Computed values

Task: estimate the r2SCAN+rVV10 result for K$_4$Re$_2$OCl$_{10}$ [#139].
Answer: minimum Re–O interatomic distance 1.88 angstrom, minimum Re–Cl interatomic distance 2.38 angstrom and minimum K–Cl interatomic distance 3.15 angstrom

Q: What does r2SCAN+U give for Bi2MgCoO6 [P21/c]?
A: The PDOS(E$_F$) of bismuth 6s orbitals per eV per atom of Bi is 0.28, the PDOS(E$_F$) of bismuth 6p orbitals per eV per atom of Bi is 0.025, the PDOS(E$_F$) of cobalt 3d orbitals per eV per atom of Co is 0.40 and the PDOS(E$_F$) of oxygen 2p orbitals per eV per atom of O is 0.38.

Q: What does DFT (r2SCAN) give for KOH·H$_2$O [#14]?
A: The K/μ is 2.29, the compressional wave velocity is 4.71 km s⁻¹, the S-wave velocity V$_S$ is 2.47 km s⁻¹, the average sound velocity is 2.77 km s⁻¹, the Debye temperature is 379 K and the amorphous limit of the lattice thermal conductivity is 1.1 W m⁻¹ K⁻¹.

Task: estimate the r2SCAN+rVV10 result for PrH2 [Fm-3m] (no spin).
Answer: theoretical density 5.58 g/cm³ and density of states at the Fermi level 0.256 per eV per atom
When PrH2 (Fm-3m) is measured, the density is 5.65 g/cm³.

Task: estimate the DFT (r2SCAN) result for CuScS$_2$ [#156] (remark: signs depend on the cell's orientation).
Answer: electronic contribution to the Pockels coefficient r$_{33}$ -4.57 pm/V, electronic contribution to the Pockels coefficient r$_{51}$ 1.07 pm/V, electronic contribution to the Pockels coefficient r$_{22}$ -0.77 pm/V and electronic contribution to the Pockels coefficient r$_{13}$ 1.07 pm/V

Q: What does r2SCAN+rVV10 give for La$_2$ScSb$_2$ [#127]?
A: The magnetic moment is 0.15 μB/atom.

Task: estimate the r2SCAN+rVV10 result for Mg3Ge2ZnO6 [Pm] (remark: without LO-TO splitting).
Answer: highest phonon wavenumber at q = 0 (without LO–TO splitting) 659 cm-1

Task: estimate the DFT (r2SCAN) result for SrGa$_2$H$_2$ [#164] (remark: metallic, and in good metals electrons carry most of the heat).
Answer: K/μ 1.08, compressional wave velocity 4.82 km s⁻¹, S-wave velocity V$_S$ 3.10 km s⁻¹, average sound velocity 3.40 km s⁻¹, Debye temperature 405 K and amorphous limit of the lattice thermal conductivity 0.98 W m⁻¹ K⁻¹

Q: What does r2SCAN+rVV10 give for RbCrSnS$_4$ [#6]?
A: The minimum Cr–S interatomic distance is 2.43 angstrom, the minimum Sn–S interatomic distance is 2.53 angstrom and the minimum Rb–S interatomic distance is 3.28 angstrom.

Q: What does vdW-DF3-opt2 give for PbBi2S4 [Pnma]?
A: The mean atomic volume is 24.9 A^3/atom.
Experimentally, it has a volume of 25.03 Å³/atom (diffraction).

Task: estimate the DFT (r2SCAN) result for Ti$_3$O$_5$(OH)$_2$ (hydrogen trititanate) [#12].
Answer: mean atomic volume 11.6 A^3/atom
Experimentally, it has a volume of 11.31 Å³/atom (300 K, diffraction).

Q: What does DFT-PBEsol give for FeRu$_4$Al$_3$ [#123]?
A: The ρ$_a$(300 K) is 12 micro-ohm cm, the ρ (I ∥ b) at 300 K is 13 micro-ohm cm and the ρ (I ∥ c) at 300 K is 24 micro-ohm cm.

Q: What does DFT (r2SCAN) give for TiRuSb [#62]?
A: The occupation n_5p per Sb atom is 3.5 and the occupied Sb 5p band center relative to the Fermi level is -4.37 eV.

Task: estimate the r2SCAN+rVV10 result for YTe2Se [Cmcm].
Answer: second-order elastic constant C$_{11}$ 115 GPa, second-order elastic constant C$_{12}$ 10.1 GPa, second-order elastic constant C$_{13}$ 79.7 GPa, second-order elastic constant C$_{22}$ 66.9 GPa, second-order elastic constant C$_{23}$ 8.7 GPa and second-order elastic constant C$_{33}$ 119 GPa

Task: estimate the DFT (r2SCAN) result for the (1 0 0) CmPt$_2$ surface [#227] (top layer half a plane of Cm, then 2 Pt).
Answer: sphere-integrated magnetic moment of the outermost Cm atoms 6.74 μ_B

Task: estimate the r2SCAN shifted to the HSE06 gap result for SrZnPoO5 [C2/c].
Answer: 589 nm refractive index for polarization 12° off the c-axis 2.20, real part of the refractive index for E ∥ b at 589 nm 2.29 and refractive index at 589 nm for light polarized at 36° to a 2.39

Q: What does r2SCAN+rVV10 with HSE06 band edges give for a LaGa$_2$(10$\bar{1}$2) contact on AlGaAs$_2$(100) [zincblende (110)] (remark: this method failed a lab check: a barrier's change between two metals on one substrate)?
A: The electron Schottky barrier is 0.990 eV and the hole Schottky barrier is 0.760 eV.

Q: What does DFT (r2SCAN) give for Sc$_5$RuIn$_2$ [#55]?
A: The lightness (L*) is 76, the a* value is 1, the CIELAB b* is 1 and the C*$_{ab}$ is 2.

Task: estimate the DFT (r2SCAN) result for La$_2$CoPtN [#123].
Answer: average QTAIM charge of La 1.57 e, average QTAIM charge of Co 0.10 e, average QTAIM charge of Pt -1.62 e and average QTAIM charge of N -1.61 e

Task: estimate the r2SCAN+rVV10 result for a-Al–Si–O–N (35.1 at.% Al, 8.8 at.% Si, 28.1 at.% O and 28.1 at.% N) (remark: a learned potential made the glass).
Answer: harmonic specific heat at 500 K 0.997 J/g·K and harmonic specific heat at 600 K 1.06 J/g·K

Q: What does DFT (r2SCAN) give for Ca2In3Ga [Pmm2]?
A: The average Bader volume per Ca atom is 15.4 Å^3, the average Bader volume per In atom is 32.2 Å^3 and the average Bader volume per Ga atom is 28.0 Å^3.

Q: What does DFT (r2SCAN) give for Ir$_2$In$_3$ [#71]?
A: The absorption cross section per unit volume of a small sphere in water from 400 to 700 nm is 19 μm²/μm³ and the absorption cross section per unit volume of a small sphere in water from 700 to 1350 nm is 7.2 μm²/μm³.

Task: estimate the HSE06+SOC result for electrons in the conduction band of MgCdSi$_2$P$_4$ [#82].
Answer: peak thermoelectric power factor per relaxation time at 300 K for a thermopower magnitude of 100 μV/K or more 2.6 ×10¹⁰ W/(m K² s), peak thermoelectric power factor per relaxation time at 600 K for a thermopower magnitude of 100 μV/K or more 19 ×10¹⁰ W/(m K² s) and peak thermoelectric power factor per relaxation time at 900 K for a thermopower magnitude of 100 μV/K or more 44 ×10¹⁰ W/(m K² s)

Task: estimate the r2SCAN+U+rVV10 result for ScMoO$_2$ [#15].
Answer: K$_0$ 145 GPa